Simulation summary

V3Pd (Cmmm, orthorhombic) by DFT-r2SCAN → ε′(633 nm) -3.1, ε″(633 nm) 29
La2PdPt4Ge3 (P-4m2, tetragonal) by DFT-r2SCAN → width of the photon-energy range with hyperbolic dispersion 0.00 eV, mean ε2 over 800–2500 nm (interband only, no Drude term) 28
corundum-type Mn2O3 (R-3c, rhombohedral) by DFT-PBEsol (remark: doubtful) → formation energy from the elements -1.65 eV atom⁻¹ [measured: Mn2O3 (bixbyite, Ia-3): formation enthalpy -959 kJ/mol (298 K)]
BaSn3 (P6_3/mmc, hexagonal) by DFT-r2SCAN → cell volume per atom 32.5 Å3/atom [measured: volume 30.93 Å³/atom (120 K, diffraction)]
La2Ir4ZnGe3 (P-4m2, tetragonal) by DFT-r2SCAN → modulus of the zinc nuclear quadrupole coupling e²Qq/h 3.43 MHz, max. NQR freq. (Zn) 1.03 MHz
Ag2MnAuCl6 (P1) by DFT-r2SCAN → Curie temperature 62 K, mean-field estimate of the ordering temperature 83 K, asymptotic Curie temperature 83 K, width of the magnon spectrum 18 meV
SrPt2CuGa (I-4m2) by DFT-r2SCAN → (ρλ)_max (worst transport axis) 25.6 ×10⁻¹⁶ Ω m²
CaMg2VF8 (Cmmm) by r2SCAN+U → stiffness matrix element C11 199 GPa, stiffness matrix element C12 14.3 GPa, stiffness matrix element C13 90.8 GPa, stiffness matrix element C22 207 GPa, stiffness matrix element C23 41.9 GPa, stiffness matrix element C33 164 GPa
BaMgO2 (P4/nmm, tetragonal) by SevenNet-l3i5 (machine-learned potential) (remark: without LO-TO splitting) → top zone-centre optical mode 507 cm^-1
Mg2Zn3S2Se3 (Imm2, orthorhombic) by DFT-HSE06 → conduction-band effective mass 0.18 m₀
Ta2V3Ge (P63/mmc) by linear response in r2SCAN → electron-phonon coupling strength 0.97
Mg3Ga2S6 (R3), holes by r2SCAN + SOC → absolute Seebeck coefficient S(T = 300 K) at doping level N = 1e+18 cm⁻³ 665 uV/K, absolute Seebeck coefficient S(T = 300 K) at doping level N = 1e+19 cm⁻³ 466 uV/K, absolute Seebeck coefficient S(T = 300 K) at doping level N = 1e+20 cm⁻³ 269 uV/K, absolute Seebeck coefficient S(T = 300 K) at doping level N = 1e+21 cm⁻³ 85 uV/K
InGaAlSb3 (Cm, monoclinic), +1.5% strain applied along the [001] axis by DFT-HSE06 (remark: without LO-TO splitting) → top zone-centre optical mode 313 cm^-1
Cs2NaNiBr6 (P-3m1) by r2SCAN+U+rVV10 → saturation magnetic polarisation J_s 0.037 T, spin polarization P at the Fermi energy 96 %
HfPt2Se3Te3 (P3m1, trigonal) by r2SCAN+D3(BJ) → formation energy from the elements -0.60 eV atom⁻¹
Pb2(SeO4)F2 (C2/c, monoclinic) by GW (G₀W₀@r2SCAN) → calculated minimum direct energy gap 5.90 eV, quasiparticle renormalization factor Z at the VBM 0.79, quasiparticle weight at the conduction band minimum 0.82, calculated band gap in the presence of spin-orbit coupling 5.47 eV, calculated minimum vertical band gap in the presence of SOC 5.64 eV
NbMnIrGa (F-43m) by DFT-r2SCAN → asymptotic Curie temperature -529 K
TiCo2NiSi5 (P3m1, trigonal), -0.8% strain applied along the [11-20] axis by MACE-MPA-0 (machine-learned potential) → strain energy E_s 0.445 meV/atom, longitudinal stress in uniaxial tension (+) or compression (−) -1.300 GPa
NiCu4Au5 (P4/mmm, tetragonal) by DFT-r2SCAN → ε′(633 nm) -11, ε″(633 nm) 11
AuAlTe2 (I-42d) by r2SCAN+rVV10 (remark: with spin-orbit coupling) → formation energy ΔE_cp relative to the most competing phases 53 meV/atom
CaGe(PO4)2 (C2/m, monoclinic) by r2SCAN shifted to the HSE06 gap → index of refraction for b-polarized light (589 nm) 1.67, refractive index at 589 nm in a direction 17° from the a axis 1.67, n at 589 nm along the indicatrix axis 14° from the crystallographic c axis 1.71
half-Heusler HfIrAs (F-43m, cubic) by BEEF-vdW → Γ-point frequency of the computational cell's topmost phonon branch 203.4 cm^-1
Sc5Hf2Zr5 (P-1, triclinic) by DFT-r2SCAN → mean Bader charge on scandium atoms 1.10 e, mean Bader charge on hafnium atoms -1.49 e, mean Bader charge on zirconium atoms -0.51 e
GeSi2O6 (C2/c, monoclinic), oxygen self-interstitial (O_i) by r2SCAN with HSE06 band edges → zero-phonon line (ZPL) for hole capture at q = -1 3.75 eV, d_FC (hole capture, initial charge state -1) 3.06 eV